According to optB88-vdW, ferroelectric NaNO<sub>2</sub> has an a of 3.491 Å, a length of lattice vector b of 5.425 Å and a unit-cell edge length c of 5.526 Å. In experiments on NaNO2 (Imm2), a = 3.502, b = 5.379, c = 5.521 Å (30 K, diffraction, on the paper's own axes).

According to r²SCAN+rVV10, Tl<sub>2</sub>PbHgCl<sub>6</sub> (space group R3, No. 146) has an electron band mass of 0.47 mₑ.

At the Boltzmann equation in r²SCAN+U level, FeV<sub>2</sub>O<sub>6</sub> (space group C2/c, No. 15) (temperature: 300) shows a mean fractional linewidth ⟨Γ/ω⟩ at T = 300 K from the r2SCAN+U phonon Boltzmann equation of 3.87 % and a relative contribution of phonon coherences to the lattice thermal conductivity at 300 K (BTE, r2SCAN+U) of 20.06 %.

According to r2SCAN, La<sub>2</sub>CoRhN (space group P4/mmm, No. 123) has a magnitude of the N quadrupole coupling constant of 0.403 MHz and a max. NQR freq. (N) of 0.302 MHz.

At the r²SCAN with hybrid band edges level, the GaN/a-AlLaO<sub>3</sub> interface (remark: a learned potential made the glass) shows a VBO (GaN − AlLaO<sub>3</sub>) of 0.904 eV.

According to r2SCAN, Sr<sub>3</sub>Cu<sub>2</sub>Zn<sub>9</sub> (space group Immm, No. 71) has an imaginary dielectric function ε<sub>2</sub> (interband only) at 0.5 eV of 75, an imaginary dielectric function ε<sub>2</sub> (interband only) at 0.75 eV of 34, an imaginary dielectric function ε<sub>2</sub> (interband only) at 1 eV of 26, an imaginary dielectric function ε<sub>2</sub> (interband only) at 1.25 eV of 20, an imaginary dielectric function ε<sub>2</sub> (interband only) at 1.5 eV of 18 and an imaginary dielectric function ε<sub>2</sub> (interband only) at 2 eV of 16.

At the r2SCAN level, CrAsTe (space group Pca2<sub>1</sub>, No. 29) shows a single-crystal elastic constant C44 of 47.9 GPa, a single-crystal elastic constant C55 of 48.7 GPa and a single-crystal elastic constant C66 of 47.5 GPa.

According to r2SCAN, PtAlO<sub>4</sub> (space group I4<sub>1</sub>md, No. 109) (temp. 300 K) has a 50% thermal conductivity accumulation frequency at 100 nm grain size of 120 cm-1 and a 90% thermal conductivity accumulation frequency at 100 nm grain size of 260 cm-1.

According to r2SCAN, GeO<sub>2</sub> (space group C2/c, No. 15) has a single-crystal elastic constant C44 of 28.1 GPa, a single-crystal elastic constant C55 of 32.5 GPa, a single-crystal elastic constant C66 of 16.1 GPa, a single-crystal elastic constant C15 of 33.4 GPa, a single-crystal elastic constant C25 of 16.1 GPa and a single-crystal elastic constant C35 of 8.3 GPa.

According to r2SCAN, InF2 (space group C2/c) has a mean Bader atomic volume of indium of 19.4 Å^3 and a mean Bader atomic volume of fluorine of 15.0 Å^3.

At the r²SCAN+rVV10 with HSE06 band edges level, zircon-type YVO<sub>4</sub> (100) covered by hexagonal Pm (0001) (remark: this method failed a lab check: a barrier's change between two metals on one substrate; 4f levels left out) shows an electron barrier height of 0.278 eV and a hole barrier height of 4.18 eV.

According to r2SCAN, Ni<sub>4</sub>AgZn<sub>5</sub> (space group P4/mmm, No. 123) has a bulk elastic modulus of 149 GPa.